Computed values

r2SCAN meta-GGA gives ScTaFe2 (P4/mmm) a volume of 15 Å3/atom.

r2SCAN meta-GGA gives Ga3Ca2Si (Cm) a volume of 21 Å3/atom.

r2SCAN+U+rVV10 gives Mn2TlCsBr6 (C2/c) a volume of 35 Å3/atom.

r2SCAN+U gives VNb3Ba4O12 (Im-3m) a volume of 14 Å3/atom.

DFT-LDA predicts that GaRhLi2 (F-43m) has a volume of 13 Å3/atom. As measured, GaRhLi2 (F-43m) has a volume of 13.72 Å³/atom (diffraction).

r2SCAN meta-GGA predicts that VZrAs (Pnma) has a volume of 17 Å3/atom.

r2SCAN+rVV10 gives C8H12CuN6O8 (P21/c) a volume of 9 Å3/atom.

r2SCAN meta-GGA gives Rh4NiCr3 (I4/mmm) a volume of 13 Å3/atom.

r2SCAN+rVV10 predicts that TcCl4F (P-1) has a volume of 23 Å3/atom.

GGA-PBEsol gives Ba2CrNbS4O2 (I4/mmm) (remark: not the ground state) a volume of 19 Å3/atom.

PET-OMat-S (machine-learned potential) predicts that SnZr3 (Cmcm) has a volume of 22 Å3/atom. Measurements on SnZr3 (Pm-3n) find a volume of 22.31 Å³/atom (diffraction).

r2SCAN meta-GGA predicts that AlZn15Ir16Os16Ta16 (I-43m) has a volume of 15 Å3/atom.

GGA-PBEsol predicts that MoNb2Ta2P5 (P-6m2) (P-6m2 configuration, 0% heteroatomic pairs) has a volume of 15 Å3/atom.

DFT-LDA gives Ga4PBi2Sb (P-42m) a volume of 27 Å3/atom.

r2SCAN+rVV10 predicts that Au3Cs6BrCl2 (C2/m) has a volume of 44 Å3/atom.

GGA-PBEsol gives Zn7Ru (Fm-3m) (+2% strain applied along the [001] axis) a volume of 14 Å3/atom.

rVV10 predicts that TaNbSe (P4/nmm) has a volume of 20 Å3/atom.

r2SCAN meta-GGA predicts that PtNi2Co (P4/mmm) has a volume of 12 Å3/atom.

r2SCAN+rVV10 gives Y2GeTe (R3m) a volume of 28 Å3/atom.

r2SCAN meta-GGA gives Ta9Pt2S6 (P-62m) a volume of 19 Å3/atom.

r2SCAN meta-GGA predicts that ErCu2In (Fm-3m) has a volume of 17 Å3/atom. Experiment gives it a volume of 17.58 Å³/atom (diffraction).

HISS predicts that ZnLu2Mg (Fm-3m) has a volume of 24 Å3/atom.

r2SCAN meta-GGA gives Hf3In2Cu2Se8 (C2/m) a volume of 24 Å3/atom.

r2SCAN meta-GGA gives Hg3Zn5S6Se2 (P3m1) (-1.6% biaxial strain in the (0001) plane) a volume of 22 Å3/atom.

r2SCAN+rVV10 predicts that Ca2O2BrCl2 (C2/m) has a volume of 21 Å3/atom.

r2SCAN meta-GGA gives ZnLa2O4 (C2/m) a volume of 17 Å3/atom.

BEEF-vdW gives anatase hafnium oxide (+1% strain applied along the [001] axis) a volume of 14 Å3/atom. Experimentally, unstrained HfO2 (P21/c) has a volume of 11.53 Å³/atom (diffraction).

r2SCAN+rVV10 gives NbTlRbBr6 (C2/c) a volume of 37 Å3/atom.

r2SCAN meta-GGA predicts that CrBeNaSe3 (Cmcm) has a volume of 20 Å3/atom.

vdW-DF-cx predicts that Al4PSb3 (I-42m) has a volume of 27 Å3/atom.

MACE-MPA-0 (machine-learned potential) gives GaAlPt4Lu4 (C2/m) a volume of 20 Å3/atom.

r2SCAN+rVV10 predicts that HgLi2SiSe4 (P-42m) has a volume of 24 Å3/atom.